Calculated properties

DFT-r2SCAN gives IrRhMg2O8 (space group Cmmm) (T = 300 K) a frequency below which phonons contribute 50% of κL of 91 1/cm and a frequency below which phonons contribute 90% of κL of 208 1/cm.
DFT-r2SCAN gives Zr4PrLa3O14 (space group R-3m) a m* of holes parallel to the (001) plane of 1.9 m0 and a hole effective mass along c of 1.7 m0.
r2SCAN0 gives wurtzite MgTe (space group P63mc) (remark: doubtful: it includes the strain energy of another functional's geometry) an energy relative to zinc blende of -1.46 meV/atom.
PET-OMat-S (machine-learned potential) gives V3Ta2Al (space group P4/mmm) a volume of 15.5 Å³/atom.
DFT-r2SCAN predicts that CrBaS2 (space group P4/nmm) has an ε1 at 633 nm of 5.0 and an imaginary part of the dielectric function at 633 nm of 1.4.
r2SCAN with HSE06 band edges predicts that Cu on the Zn site (Cu_{Zn}) in Zn2CuCa2P3 (space group P6_3/mmc) (under the most favorable growth conditions for the defect) (remark: further charges may be stable) has an E_form at the VBM (q = -1) of -0.02 eV.
DFT-HSE06 gives NbGeAs (space group I4mm) a mean density of states in a window of roughly ±0.2 eV centred on EF of 0.370 states/eV per atom and a mean Fermi speed of 7.190 10⁵ m/s.
r2SCAN+rVV10 gives MnNa2GeSe4 (space group I-4) a normalized first moment of the occupied Se 4p projected density of states about the VBM of -2.31 eV.
r2SCANh predicts that TaTiO3N (space group P2_12_12_1) (remark: without LO-TO splitting) has an ω_max(Γ) of 855 1/cm.
DFT-PBEsol gives NiPdCo2Mn4 (space group Amm2) (remark: doubtful: the cells may differ in a second way, such as a distortion that only some of them made, so their differences needn't come from the stated change) a magnetization M of 2.25 μ_B/atom.
PET-OMat-S (machine-learned potential) predicts that ordered Ba0.5Sr0.5Te(11-20) (space group R-3m) (thickness t = 9.6 Å) has a specific surface energy of 0.49 J/m^2.
DFT-r2SCAN gives Au3PtRu2V2 (space group Fmmm) (remark: doubtful: two programs disagree under PBEsol) an average nearest-neighbour interatomic distance of 2.722 Å.
r2SCAN+rVV10 gives Y6AsTe3Se2 (space group C2/m) a shear modulus of 40.3 GPa, a Young's modulus of 102 GPa, a Poisson ratio of 0.27, a density ρ of 6.01 g/cm^3, a bulk modulus of elasticity of 74.0 GPa and a universal anisotropy factor AU of 1.7.
r2SCAN+rVV10 with HSE06 band edges gives a Sb self-interstitial (Sb_{i}) in BaSb2Se4 (space group P2_1/c) (remark: further charges may be stable) a zero-phonon line energy E_ZPL for capture of a hole by the defect with charge +2 of 0.83 eV, a Franck–Condon shift for hole capture at charge +2 of 0.56 eV, an average phonon energy for hole capture in charge state +2 of 11 meV, a Huang–Rhys factor S (lower bound, hole capture, q = +2) of 49.6 and a classical activation energy for non-radiative capture of a hole by the defect with charge +2 of 0.03 eV.
DFT-r2SCAN predicts that WSr3N4 (space group Pmn2_1) has an E above hull of 49 meV/atom, an E_coh of 5.20 eV per atom, a density ρ of 5.38 g/cm^3 and a ΔEf with SOC of -1.128 eV per atom.
DFT-r2SCAN gives AgCoSc3 (space group Fmmm) a magnetization M of 0.00 μ_B/atom.
DFT-HSE06 gives Na2(HPO3F)2·5H2O (space group C2/c) a theoretical minimum direct band gap of 7.33 eV and a theoretical band gap in the presence of spin-orbit coupling of 7.33 eV.
In the lab, SnSe2 (P-3m1) shows a thermal conductivity of 6.9 W/(m K) (single crystal, in the basal plane, 300 K, laser flash). r2SCAN+rVV10 gives tin(IV) selenide (space group R-3m) (T = 300 K) a lattice thermal conductivity of 7.2 W/mK, a lattice thermal conductivity κl in the absence of isotopic disorder of 7.4 W/mK, a polycrystalline lattice thermal conductivity (100 nm grain size) of 4.7 W/mK, a lattice component of thermal diffusivity of 4.9 mm²/s, an isochoric heat capacity Cv of 1.48 MJ/(m³ K) and a heat-capacity-weighted anharmonic phonon linewidth as a percentage of frequency of 1.5.
As measured, MoO3 (Pnma) has an electronic permittivity of 5.31 and a refractive index of 2.3. DFT-r2SCAN predicts that molybdic oxide (space group Cmcm) has a high-frequency dielectric constant ε∞ of 5.08, a lattice contribution to the permittivity ε_latt of 51.4, an index of refraction of 2.25, a birefringence magnitude of 0.515, a below-gap reflectance of 0.148 and a high-frequency polarizability α∞ of 7.86 Å³ per formula unit.
r2SCAN with spin–orbit coupling gives electrons in monazite-type CaSeO4 (space group P21/c) a (PF/τ)_max (300 K) of 3.0 ×10¹⁰ W/(m K² s), a (PF/τ)_max (600 K) of 8.2 ×10¹⁰ W/(m K² s) and a (PF/τ)_max (900 K) of 14 ×10¹⁰ W/(m K² s).
r2SCAN+rVV10 gives Ag2NaCsI4 (space group I222) a modulus of the sodium nuclear quadrupole coupling e²Qq/h of 0.567 MHz, a highest NQR transition frequency for Na of 0.288 MHz, a Vzz(Ag) of -15.3 ×10²¹ V/m², a (Vxx − Vyy)/Vzz at the Ag site of 0.07, a Vzz(I) of 32.3 ×10²¹ V/m² and a (Vxx − Vyy)/Vzz at the I site of 0.19.
DFT-r2SCAN gives Rh5Sc (space group Cmmm) a DOS(EF) of 1.11 per eV per atom.
DFT-r2SCAN gives Sc3PdGa5 (space group P-62m) an ε1 at 633 nm of 9.1 and an imaginary part of the dielectric function at 633 nm of 30.
DFT-r2SCAN predicts that Y2ZrS5 (space group Pnma) has a static dielectric constant κ of 18.3.
DFT-r2SCAN predicts that WTi2Hf (space group Fm-3m) has a volume of 17.6 Å³/atom.
DFT-r2SCAN gives PtCuSb(110) (space group F-43m) (thickness t = 10.7 Å) an average nearest-neighbour interatomic distance of 2.584 Å, a distance between the top and bottom atomic planes of the slab of 9.031 Å and a minimum atomic pair distance r_min of 2.552 Å.
r2SCAN+U+rVV10 predicts that CsAgMn2Cl6 (space group C2/c) has an E above hull of 59 meV/atom and a density ρ of 3.36 g/cm^3.
r2SCAN+rVV10 predicts that chromium(110) on sodium chloride (110) has an equilibrium interfacial distance d0 of 2.24 Å.
DD-RSH-CAM gives Li on Be's site in BeSeO3·H2O (space group P212121) a (+/0) donor level above the valence band of 2.06 eV, a (+/0) donor level below the conduction band of 6.84 eV, a (0/-) acceptor level above the valence band of 2.47 eV and a (0/-) acceptor level below the conduction band of 6.43 eV.
DFT-r2SCAN gives ordered Sc0.5Al0.5N (space group Pmc2_1) a mass-specific heat capacity at room temperature of 0.684 J/(g K).
DFT-r2SCAN predicts that ZnSr2AsN (space group P2_1/m) has a theoretical Eg of 1.09 eV.
r2SCAN+U gives LiFePO4 (space group Cmcm) a Δa/a0 in percent at a ΔV/V0 of 1% of 0.34, a relative change in lattice constant b (%) for a volume expansion of 1% of 0.23 and a % change in c per 1% change in cell volume of 0.43.